Calculated properties

[HSE06@PBE] thortveitite-type magnesium pyroarsenate(110) slab (C2/m), film thickness 15.3 Å: calculated band gap = 5.40 eV
[PBEsol] gallium phosphide, at 0.5 gigapascals: isotropic average of the lattice thermal conductivity tensor at room temperature = 105.9 W/m·K, lattice thermal conductivity (κxx + κyy + κzz)/3 at room temperature with one isotope per element = 119.1 W/m·K; vs expt.: GaP (F-43m) at ambient pressure: thermal conductivity = 110 W/(m K) (300 K)
[HSE06, of the electrons alone, at long wavelengths] Ge2Hg2O5 (C2/m): linear birefringence = 0.354, optical refractive index = 1.987
[the Bethe-Salpeter equation (on r2SCAN's bands)] CaNH (R3m): lowest singlet exciton binding energy from the Bethe–Salpeter equation = 0.341 eV, E(first bright exciton) − E(S1) = 1 meV, energy difference ΔE between the first non-dark singlet state and the lowest singlet state = 1 meV, total oscillator strength per unit volume of the lowest-energy bright exciton = 2.45 per nm³, lowest bright exciton oscillator strength for optimally polarised light = 3.7 per nm³, E(S1) − E(T1) = 56.4 meV
[PBEsol] Ga2GeMgN4 (I-4), (110)-plane biaxial strain: -1.5%: static k value = 9.7
[r2SCAN] NaMgSb (P4/nmm): effective mass of electrons = 0.43 m₀
[HSE06] LiLuF4 (I41/a): calculated band gap = 10.02 eV; vs expt.: band gap = 10.4 eV (scheelite, single crystal)
[r2SCAN] AgHg2Pt3Se6 (P-3m1): magnetic moment = 0.00 μB per atom
[optB88-vdW] fluorite-type SrCl2 (Fm-3m), at 1 GPa: mean atomic volume = 27.9 Å^3/atom; vs expt.: SrCl2 (Fm-3m) at ambient pressure: volume = 28.23 Å³/atom (diffraction)
[optB88-vdW] WSiC2 (P-4m2): density of states within about 0.2 eV of the Fermi energy = 0.474 states/eV per atom
[PBEsol] lead metaantimonate (P-31m): Voigt–Reuss–Hill shear modulus = 45.91 GPa, VRH Young's modulus = 119.8 GPa, second-order elastic constant C11 = 227.4 GPa, second-order elastic constant C12 = 113.3 GPa, second-order elastic constant C13 = 60.21 GPa
[r2SCAN] MnRh (Pm-3m): calculated density = 9.38 g/cm3, atomization energy per atom = 4.75 eV per atom, DOS at EF = 0.81 per eV per atom
[PBEsol] ordered Sn0.375Si0.625 (P-4m2): second-order elastic constant C44 = 51.13 GPa, Poisson's ratio (Voigt–Reuss–Hill average) = 0.248, estimated Vickers hardness (empirical correlation) = 6.216 GPa, isotropic aggregate VP = 5.460 km s⁻¹, shear sound speed (polycrystalline) = 3.162 km s⁻¹, Debye temperature from elastic constants = 357.2 K
[HSE06@PBE] BrO3Rb (R3m), (0001)-plane biaxial strain: +1%: calculated minimum direct energy gap = 5.318 eV
[r2SCAN] rubidium hydrosulfide (R3m): formation enthalpy = -0.90 eV per atom; vs expt.: RbHS (R-3m): formation enthalpy = -62.4 kcal/mol (298 K)
[PET-MAD-S 1.6 (machine-learned potential)] GaHgO2 (P63/mmc): lowest optical phonon frequency at Γ (imaginary shown as negative) = -135.2 cm^-1
[PBEsol] CsCl-type InPd: density of states within about 0.2 eV of the Fermi energy = 0.348 states/eV per atom, ⟨vF⟩ = 10.30 10⁵ m/s, Voigt–Reuss–Hill shear modulus = 33.57 GPa, VRH Young's modulus = 93.09 GPa, direction-averaged Drude plasma frequency = 7.814 eV, directionally averaged resistivity–mean free path product = 8.798 10⁻¹⁶ Ω m²
[r2SCAN+rVV10] AsLiTe2 (R-3m) (remark: without LO-TO splitting): maximum zone-center phonon frequency (no LO-TO splitting) = 244 cm^-1
[r2SCAN] B2C6Ca (P6/mmm): formation enthalpy = -0.22 eV per atom
[HSE06] BiO2Tl (P21/m): calculated smallest direct band-gap energy Eg,dir = 2.66 eV
[PBE] orthorhombic potassium cyanide (Pmmn): mean atomic volume = 23.6 Å^3/atom
[r2SCAN] GaIr3Sr2 (R-3m): mean atomic volume = 19.1 Å^3/atom
[r2SCAN] Ce2CrMoO6 (P21/c): calculated density = 7.07 g/cm3, formation energy with respect to competing phases = 66 meV atom⁻¹, atomization energy per atom = 6.36 eV per atom
[PBE+D3(BJ)] Hf3ZrSSe7 (Cm), sheet, 2 layers: energy of cleavage = 0.45 J/m^2
[r2SCAN] Sr4Au3 (I-43d): smallest principal plasma frequency ħω_p = 3.01 eV, solar absorption efficiency of a flat surface = 34 %, localized surface plasmon resonance quality factor −ε1/ε2 at 633 nm = 0.98, reflectivity R(λ = 633 nm) = 70 %, visible light transmittance of a film 10 nm thick = 45 %, reflectance contrast between polarisations at 633 nm = 0 points
[r2SCAN linear response] CoF4K (Cmcm): linear-response magnon speed = 29.9 km s⁻¹
[PW91] C2NbSi (P63mc): calculated band gap = 0.00 eV
[HSE06] arsenic pentachloride (Pmmn): calculated smallest direct band-gap energy Eg,dir = 2.74 eV
[r2SCAN+rVV10 with independent particles and HSE06's gap, at long wavelengths] CuP4S3I (P-1): Δn(ω→0) in the IPA = 0.203, n(0) (IPA) = 2.47
[HSE06] K2SnBr6 (P21): calculated band gap = 2.81 eV
[r2SCAN+rVV10] SbSc2 (I4/mmm): formation enthalpy = -0.88 eV per atom
[PBEsol+DMFT at 600 K with a fixed double counting] CrRh6V (Pmmn), double counting: fixed, kelvin: 600: proportion of states on the magnetic ions at the poorer edge of the DMFT band gap, defined as 0 if the gap is absent or set by a broad band = 0.0 %